formula & symmetry & case & experimental value & functional & remark & result \\
\hline
yttrium zinc sulfide (Y$_3$ZnS$_2$) & Immm, no. 71 & - & - & r2SCAN & - & magnitude of e²qQ/h at the S site 0.632 MHz; highest NQR transition frequency for S 0.355 MHz \\
hafnium aluminum sulfide (HfAlS$_2$) & R$\bar{3}$m, no. 166 & - & - & PBEsol & - & B$_0$ 48 GPa \\
rubidium sodium scandium chloride (RbNa$_2$ScCl$_6$) & C2, no. 5 & - & - & r2SCAN+rVV10 & - & calculated bandgap 4.7 eV \\
C14 ScFe2 & P63/mmc & - & - & r2SCAN & - & interband ε$_2$ at 0.5 eV 47; interband ε$_2$ at 0.75 eV 48; interband ε$_2$ at 1 eV 45; interband ε$_2$ at 1.25 eV 30; interband ε$_2$ at 1.5 eV 27; interband ε$_2$ at 2 eV 24 \\
LaZnAsSe & R-3m & - & - & r2SCAN+rVV10 & - & B/G 1.99; longitudinal sound velocity 3.29 km/s; v$_t$ 1.80 km/s; average acoustic velocity 2.01 km/s; Debye temperature T$_D$ 201 K; κ$_{ph}$,min 0.43 W/m·K \\
Ni₃AgN & Pm-3m & - & - & PBEsol & - & minimum optical phonon frequency ω$_{min}$ at the Γ point (imaginary modes negative) 151.8 cm⁻¹ \\
potassium copper sulfide (KCu$_7$S$_4$) & P1, no. 1 & - & - & r2SCAN & - & average QTAIM atomic volume of K 19.9 Å3; average QTAIM atomic volume of Cu 12.6 Å3; average QTAIM atomic volume of S 21.8 Å3 \\
magnesium indium aluminum sulfide (MgInAlS$_4$) & I$\bar{4}$, no. 82 & - & - & PBEsol & doubtful & directionally averaged hole effective mass (harmonic mean) 1.520 m_0 \\
Ta-Nb-Fe compound Ta$_4$Nb$_2$Fe$_7$ & R$\bar{3}$m, no. 166 & - & - & r2SCAN & - & calculated bandgap 0.0 eV \\
europium bismuth tungsten oxide (EuBiW$_2$O$_9$) & Pnma, no. 62 & - & volume = 13.99 Å³/atom (293 K, diffraction) & r2SCANh & - & volume per atom 14 Å^3/atom \\
vanadium germanide (V$_5$Ge) & P$\bar{6}$2m, no. 189 & in the Ti$_5$Ge lattice & - & r2SCAN & - & density of states within about 0.2 eV of the Fermi energy 1.585 states/eV per atom \\
Ca-Mg-Zn compound Ca$_2$Mg$_5$Zn$_4$ & Immm, no. 71 & - & - & r2SCAN & - & electron count per formula unit in the interstitial region 0.27 \\
BiInSe3 & R3m & - & - & r2SCAN+rVV10 & - & nearest-neighbour In–Se distance 2.68 Å; nearest-neighbour Bi–Se distance 2.82 Å \\
Pt-Cu-In compound PtCuIn & P4/nmm, no. 129 & - & - & r2SCAN & - & density of electronic states at ε$_F$ 0.38 per eV per atom \\
Ba-Cu-Ag compound Ba$_4$Cu$_3$Ag & Pmm2, no. 25 & - & - & r2SCAN & - & reflectivity (450 nm) 42 %; reflectivity (550 nm) 53 %; reflectivity (633 nm) 60 %; reflectivity (650 nm) 60 % \\
In2GaSb3 & Cmc21 & - & - & PET-MAD-S 1.6 (machine-learned potential) & - & volume per atom 33 Å^3/atom \\